First-principles data

formula & symmetry & case & theory & remark & enthalpy of formation [eV per atom] & experiment \\
\hline
orthorhombic Ca$_2$Fe$_4$B$_4$ON & #65 & - & BEEF-vdW & - & -0.65 & - \\
HfFe5 & Cmmm & - & DFT-r2SCAN & - & 0.02 & - \\
hexagonal CaPt$_3$B$_2$ & #191 & - & SCAN & doubtful: it includes the strain energy of another functional's geometry & -0.72 & - \\
orthorhombic Rb$_2$TlMgF$_5$ & #71 & - & DFT-r2SCAN & - & -2.98 & - \\
monoclinic AgCrF$_7$ & #11 & - & r2SCAN+U+rVV10 & - & -1.96 & - \\
tetragonal Pd$_3$Pt$_5$ & #123 & - & DFT-r2SCAN & - & -0.02 & - \\
Ta2WFe & P4/mmm & - & MACE-MPA-0 (machine-learned potential) & - & -0.12 & - \\
tetragonal Nb$_{11}$Bi$_2$ & #139 & - & DFT-PBEsol & - & 0.00 & - \\
orthorhombic Cs$_2$Pd$_3$S$_4$ & #69 & - & r2SCAN+rVV10 & - & -0.90 & - \\
hexagonal Y$_2$ZrAl$_6$ & #191 & - & DFT-HSE06 & doubtful: it includes the strain energy of another functional's geometry & -0.54 & - \\
cubic Fr$_2$LiYI$_6$ & #225 & - & r2SCAN+rVV10 & - & -1.66 & - \\
epsilon-iron monosilicide & #198 & - & r2SCANh & - & -0.15 & formation enthalpy = -78.8 kJ/mol, or -0.408 eV/atom (298.15 K) \\
HfGe3 & Cmcm & - & DFT-PBEsol & - & -0.36 & - \\
MoWRh6Al4 & I4/mmm & - & DFT-HSE06 & - & -0.95 & - \\
rhombohedral BaHfAs$_2$ & #166 & - & DFT-r2SCAN & - & -1.28 & - \\
Nb14PtGa & Cmmm & - & DFT-r2SCAN & - & -0.15 & - \\
Mg2Y2HgAu3 & I4mm & - & TM & - & -0.56 & - \\
CoGa$_{1-x}$Zr$_x$ (x = 0.767) & #221 & random mixed crystal & DFT-r2SCAN & - & -0.30 & - \\
tetragonal WCuNi$_2$ & #119 & - & DFT-r2SCAN & - & 0.17 & - \\
CuGaAl2 & Cmcm & - & DFT-PBEsol & - & -0.07 & - \\
cubic neodymium hexaboride (NdB$_6$) & #221 & - & revPBE & - & -0.47 & formation enthalpy = -327 kJ/mol (at 298 K) \\
KNa2CuO2 & I4/mmm & - & DFT-r2SCAN & - & -1.23 & - \\
rhombohedral Pd$_3$CuNi$_2$In$_6$ & #148 & - & SevenNet-l3i5 (machine-learned potential) & - & -0.23 & - \\
orthorhombic MoNi$_4$Pt$_3$ & #71 & - & DFT-r2SCAN & - & -0.09 & - \\
tetragonal Mg$_2$Sc$_2$Pd$_3$Pt$_9$ & #139 & - & PET-OMAD-S (machine-learned potential) & - & -0.79 & - \\
Ag0.2Cu1.8ZnSnS4 & I-42m & random alloy & DFT-r2SCAN & - & -0.56 & - \\
fcc gallium & - & - & DFT-r2SCAN & - & 0.14 & - \\
La24Ga7VO48 & Cm & - & r2SCANh & - & -3.39 & - \\
monoclinic ordered Sc$_{0.5}$In$_{0.25}$Ga$_{0.25}$N & #10 & - & WC & doubtful: it includes the strain energy of another functional's geometry & -1.21 & - \\
hexagonal YSc$_6$Zr$_2$ & #187 & - & DFT-r2SCAN & - & 0.06 & - \\
tetragonal YRu$_2$P$_2$ & #139 & - & SevenNet-0 (machine-learned potential) & - & -1.06 & - \\
Ti2Zn5Si & Pbam & - & DFT-r2SCAN & - & -0.34 & - \\